DFT results

We ran r2SCAN + spin-orbit coupling on tetragonal MgYbK$_{2}$As$_{2}$ in P$\bar{4}$m2, #115 and found that its magnitude of the valence-band spin splitting is 36 meV and its spin-orbit-induced spin splitting in the conduction band is 0.00 meV. We ran r2SCAN on monoclinic Pd$_{2}$Ca$_{3}$As$_{4}$ in C2/m, #12 and found that its bare Drude plasma energy is 3.42 eV, its minimum unscreened plasma energy over polarizations is 1.81 eV, its lowest plasmon energy ħω_pl is 15.00 eV, its solar-weighted absorptance of an optically thick sample is 59 %, its light transmittance τ$_{v}$ of a 10 nm layer is 28 % and its width of the hyperbolic region is 0.55 eV. When orthorhombic Mo$_{11}$W in Immm, #71 is calculated with r2SCAN, the absorption cross section per unit volume of a small sphere in water from 400 to 700 nm is 8.9 μm²/μm³ and the absorption cross section per unit volume of a small sphere in water from 700 to 1350 nm is 4.7 μm²/μm³. We ran PBEsol on trigonal Al$_{9}$Cu$_{2}$Ni$_{2}$Pt$_{2}$ in P3m1, #156 and found that its density of states N(E) averaged over approximately E$_{F}$ ± 0.4 eV is 0.219 states/eV per atom. When orthorhombic InAlSe$_{2}$ in Pmmn, #59 (2/2 SL) is calculated with r2SCAN, the calculated band gap is 0.35 eV. We ran PBEsol on tetragonal YBaF$_{5}$ in P4/mmm, #123 (-2.25% (001) biaxial strain) and found that its strain energy per atom is 9.244 meV/atom and its direction-averaged in-plane stress σ$_{ip}$ (positive for tension) is -4.954 GPa. When orthorhombic In$_{2}$Ca in Imma, #74 is calculated with r2SCAN, the CIE L* is 82, the CIE a* is 1, the b* value is -4 and the C*$_{ab}$ is 4. We ran r2SCAN on Sc3PtN in Pm-3m and found that its real part ε$_{1}$ of the complex permittivity for 633 nm light is 7.0 and its imaginary part of the dielectric function at 633 nm is 8.1. When Bi3O4Cl in C2/c is calculated with GW (G0W0@r2SCAN), the calculated smallest valence-to-conduction band separation at the same k-point is 4.10 eV, the quasi-particle pole strength at the valence band top is 0.77, the QP weight at the CBM is 0.82, the calculated band gap in the presence of spin-orbit coupling is 3.75 eV and the calculated lowest direct energy gap with spin–orbit effects is 3.83 eV. When Bi3O4Cl (C2/c) is measured, the band gap is 3.16 eV (powder, optical absorption edge). We ran r2SCAN on Y5Rh2Pt2 in Cmce and found that its ρλ along the worst axis is 32.8 ×10⁻¹⁶ Ω m². We ran r2SCAN+rVV10 on cubic Pb$_{4}$Cs$_{3}$Cl$_{12}$ in Im$\bar{3}$, #204 and found that its zz component of the Cl electric-field-gradient tensor in its principal axis system is 12.4 ×10²¹ V/m², its chlorine electric field gradient (EFG) asymmetry parameter is 0.08, its absolute value of the nuclear quadrupole coupling constant of chlorine is 24.4 MHz and its Cl NQR frequency ν$_{NQR}$ (highest line) is 12.2 MHz. When Co substituting for Al (site 1 of 3) in Cu3GaAl2Se6 in C2 (1 in 8) is calculated with HSE06, the substitution energy is 1.56 eV. We ran r2SCAN on monoclinic Sc$_{6}$P$_{5}$Se in C2/m, #12 and found that its bare Drude plasma energy is 3.54 eV, its lowest plasmon energy ħω_pl is 0.88 eV, its spectral width of the transmission window above the plasmon is 0.06 eV, its solar-weighted absorptance of an optically thick sample is 60 %, its light transmittance τ$_{v}$ of a 10 nm layer is 34 % and its width of the hyperbolic region is 0.00 eV. When trigonal NbTi in P$\bar{3}$m1, #164 (2/2 SL) is calculated with PBEsol, the density of states N(E) averaged over approximately E$_{F}$ ± 0.4 eV is 1.363 states/eV per atom. We ran r2SCAN on tetragonal CeB$_{4}$ in P4/mbm, #127 and found that its incompressibility K is 178 GPa. When AgMgPt2O6 in Cmmm is calculated with r2SCAN and HSE06, the total (electronic + ionic) dielectric constant is 11.5.